Simulation summary

With DFT (r2SCAN), we obtain for Ti3P-type Nb3Si (space group P42/n) (at 600 K) (remark: metallic, and in good metals electrons carry most of the heat; by PBEsol, their part is 6.6 W/(m K) at 300 K; the lattice part leaves out scattering by electrons, so may be too high) a κL along a in a single 100 nm grain of 3.3 W m⁻¹ K⁻¹, a b-axis lattice thermal conductivity of a single 100 nm grain of 3.3 W m⁻¹ K⁻¹ and a c-axis lattice thermal conductivity of a single 100 nm grain of 4.2 W m⁻¹ K⁻¹.

With DFT (r2SCAN), we obtain for CuCd₂TeO₆ (space group C2/m) a volume of 12.0 Å³/atom.

With DFT (r2SCAN), we obtain for Pd14CuSn (space group Amm2) a formation energy per atom of -0.12 eV per atom.

With PET-OMat-S (machine-learned potential), we obtain for LaGeAl (space group P6₃/mmc) a volume of 23.7 Å³/atom. In experiments on LaGeAl (I41md), the volume is 23.23 Å³/atom (diffraction).

With r²SCAN+U, we obtain for Co₃O₅F (space group P2/m) a plasma energy of 1.40 eV, a √⟨v_F²⟩ of 1.64 ×10⁵ m/s, a ρλ of 45.2 ×10⁻¹⁶ Ω m², a minimum plasma frequency of 1.06 eV, a maximum plasma frequency of 1.77 eV and a ρλ along the most favorable axis of 33.7 ×10⁻¹⁶ Ω m².

Calculations on NbPd₈Cu₂ (space group C2/m) with DFT (r2SCAN) yield an unscreened Drude plasma frequency ħω_p of 3.18 eV, a lowest principal unscreened plasma frequency of 2.79 eV, a lowest plasmon frequency of 8.46 eV, a −ε1/ε2 at 633 nm of 0.41, a solar absorptance at zero transmittance of 32 % and a VLT (10 nm film) of 16 %.

Calculations on TaNbN2 (space group P-3m1) with DFT-LDA (remark: doubtful: it includes the strain energy of another functional's geometry) yield a formation energy per atom of -1.42 eV per atom.

Calculations on ThTe(110)/Zn₂V₂O₇(021) with r²SCAN+rVV10 (remark: this method failed a lab check: work of separation) yield a work of separation per unit area of 2.70 J/m².

Calculations on CaCuScTe₃ (space group P2₁/m) with r²SCAN+rVV10 yield a number of 3d electrons per copper atom in filled states of 9.8, a copper 3d band centre (filled states only, valence band top at zero) of -2.59 eV, a number of 3d electrons per scandium atom in filled states of 1.7, a scandium 3d band centre (filled states only, valence band top at zero) of -2.74 eV, a number of 5s electrons per tellurium atom in filled states of 1.8 and a tellurium 5s band centre (filled states only, valence band top at zero) of -11.37 eV.

With r²SCAN+rVV10, we obtain for C15H20Cl2N2Ru (space group P-1) a formation energy relative to the convex hull of 178 meV/atom, an atomisation energy per atom of 4.66 eV per atom and a mass density of 1.81 g cm⁻³.

Calculations on a strontium substitutional on silver (Sr_{Ag}) in AgCuZnSnTe₄ (space group I4̄) (at the chemical potential limit most favorable to the defect) with r²SCAN+rVV10 with HSE06 band edges yield a formation energy with the Fermi level at midgap of 1.91 eV.

Calculations on Ta₂SnS₆ (space group P1̄) with SG4 yield a D(E) averaged from about 0.4 eV below to about 0.4 eV above EF of 0.223 states/eV per atom.

With DFT (r2SCAN), we obtain for YCuO₃ (space group Pnma) (at T = 600 K) a median group velocity of heat-carrying phonons along the direction of highest thermal conductivity of 2.7 km s⁻¹ and a τ_median of heat carriers along the axis of largest κ of 2.9 ps.

With DFT (r2SCAN), we obtain for RbCuF5 (space group P4/mmm) a formation energy relative to the convex hull of 21 meV/atom, an atomisation energy per atom of 3.17 eV per atom and a mass density of 3.53 g cm⁻³.

Calculations on La₄Co₂Sn (space group Cc) with DFT (r2SCAN) yield a number of 5s electrons per tin atom in filled states of 1.4, a tin 5s band centre (filled states only, Fermi level at zero) of -7.18 eV, a number of 5p electrons per tin atom in filled states of 2.9 and a tin 5p band centre (filled states only, Fermi level at zero) of -1.82 eV.

Calculations on Y₄Ni₄In (space group C2/m) with DFT (r2SCAN) yield a dNN(Ni–Ni) of 2.37 Å, a shortest Ni–In distance of 2.68 Å and a shortest Y–Ni distance of 2.88 Å.

Calculations on Sc₅SiTe₅ (space group C2/m) with r²SCAN+rVV10 yield a N(EF) of 0.27 per eV per atom.

With DFT (r2SCAN), we obtain for CaMnCoP₂ (space group I4̄m2) a mean local plus induced spin moment per Mn atom of 2.93 Bohr magnetons and a mean local plus induced spin moment per Co atom of 1.09 Bohr magnetons.

Calculations on a bromine substitutional on tellurium (Br_{Te}) in Ba₂Ge₂Te₅ (space group Pna2₁) (position 4a, x/a = 0.08, y/b = 0.7, z/c = 0.55) with hybrid DFT (HSE06) (remark: further charges may be stable) yield a transition level ε(+/-) measured from the VBM of 1.17 eV and a transition level ε(+/-) measured down from the CBM of 0.18 eV.

With DFT (r2SCAN), we obtain for Ti₂Fe₂Pt₂GaAl (space group P4̄m2) a bulk modulus of 176 GPa.

With DFT (r2SCAN), we obtain for SrAg₁₀Al₂ (space group Fmmm) a formation energy per atom of -0.12 eV per atom.

With r²SCAN+rVV10, we obtain for C₁₂H₁₅BN₂ (space group P2₁/m) a m*_DOS (electrons) of 2.9 m_0, a CB effective density of states at room temperature of 1.2e+20 cm^-3, a gap to the next-higher conduction band of 0.15 eV, a hole eff. mass of 3.0 m_0, a m*_DOS,h of 3.2 m_0 and a valence band effective density of states Nv at room temperature of 1.4e+20 cm^-3.

With DFT (r2SCAN), we obtain for Ag₂BeSnS₄ (space group I4̄2m) a peak electromechanical coupling k² of the shear thickness mode of 1.6 %, a maximum clamped-film piezoelectric constant e31,f of 0.23 C/m² and a maximum harvesting FOM (e31,f)²/(ε_0ε_r) of 0.62 GPa.

With r²SCAN+rVV10, we obtain for amorphous As10Se60S30 (remark: a learned potential made the glass) an optical relative permittivity ε_opt of 6.60 and an εs of 8.03.

Calculations on a cobalt substitutional on molybdenum (Co_{Mo}) in Sr₂CaMoO₆ (space group P2₁/c) with r²SCAN with HSE06 band edges yield a transition level ε(+/0) measured from the VBM of 0.99 eV, a transition level ε(+/0) measured down from the CBM of 2.80 eV, a transition level ε(0/-) measured from the VBM of 1.32 eV, a transition level ε(0/-) measured down from the CBM of 2.46 eV, a transition level ε(-/2-) measured from the VBM of 2.18 eV and a transition level ε(-/2-) measured down from the CBM of 1.60 eV.

With DFT (r2SCAN), we obtain for InGa₂F₉ (space group P321) (remark: signs depend on the cell's orientation) a Pockels coefficient r41 of -0.33 pm/V and a Pockels coefficient r11 of -0.09 pm/V.

Calculations on Ba3Zn9Ga2 (space group Immm) with DFT (r2SCAN) yield a formation energy per atom of -0.20 eV per atom.

Calculations on LaPt₃Ge (space group I4mm) with DFT (r2SCAN) yield a plasma energy of 3.60 eV, a √⟨v_F²⟩ of 4.24 ×10⁵ m/s, a ρλ of 17.3 ×10⁻¹⁶ Ω m², a minimum plasma frequency of 3.28 eV, a maximum plasma frequency of 4.16 eV and a ρλ along the most favorable axis of 13.3 ×10⁻¹⁶ Ω m².

With DFT (r2SCAN), we obtain for MgRuB₄ (space group Pbam) a reflectance (λ = 450 nm) of 39 %, a reflectance (λ = 550 nm) of 45 %, a reflectance (λ = 633 nm) of 44 % and a reflectance (λ = 650 nm) of 44 %.

With DFT (PBEsol), we obtain for CsRbAuP (space group Ama2) (remark: doubtful) a low-frequency dielectric constant of 14.6.

With r²SCAN + SOC, we obtain for n-type carriers in hafnium germanate (space group I4₁/amd) a 600 K Seebeck coefficient when doped to 1e+18 carriers per cubic centimeter of -492 μV/K, a 600 K Seebeck coefficient when doped to 1e+19 carriers per cubic centimeter of -297 μV/K and a 600 K Seebeck coefficient when doped to 1e+20 carriers per cubic centimeter of -124 μV/K.

With DFT (r2SCAN), we obtain for Y₄Ge₅Si₂ (space group P2/m) a number of 3p electrons per silicon atom in filled states of 2.9 and a silicon 3p band centre (filled states only, Fermi level at zero) of -4.12 eV.